Formula & Space group & Case & Theory & Remark & Magnetization M [μB per atom] & measured \\
\hline
MnNb$_{35}$N$_{18}$ & P1 & - & r²SCAN & - & 0.0 & - \\
La$_2$SiN$_3$ & Cmce & - & r²SCAN & - & 0.0 & - \\
ScGa2Ge & P4/mmm & - & r²SCAN & - & 0.0 & - \\
PbBi2Te4 & R-3m & - & HSE06+D3 & - & 0.0 & - \\
Y$_4$Au$_3$Ge & Pmm2 & - & r²SCAN & - & 0.0 & - \\
isoferroplatinum (FePt$_3$) & - & - & r²SCAN & not the ground state & 1.2 & Fe0.25Pt0.75 (alloy, Fm-3m): saturation moment per atom = 0.94 μB (4.2 K, magnetization) \\
Pb$_{16}$PdZr$_3$Ti$_{12}$O$_{48}$ & P4mm & - & HSEsol & - & 0.0 & - \\
CoNi & P4/nmm & - & r²SCAN & - & 1.3 & Co0.5Ni0.5 (alloy, Fm-3m): saturation moment per atom = 1.14 μB \\
Ca$_2$MgTe$_3$ & P2/m & - & r2SCAN+rVV10 & - & 0.0 & - \\
PbTeO3 & P41 & - & r²SCAN & - & 0.0 & - \\
Re$_3$Fe$_2$Ni$_2$ & Imm2 & P = 15 GPa & r²SCAN & - & 0.5 & - \\
NbVB4 & P6/mmm & - & r²SCAN & - & 0.0 & - \\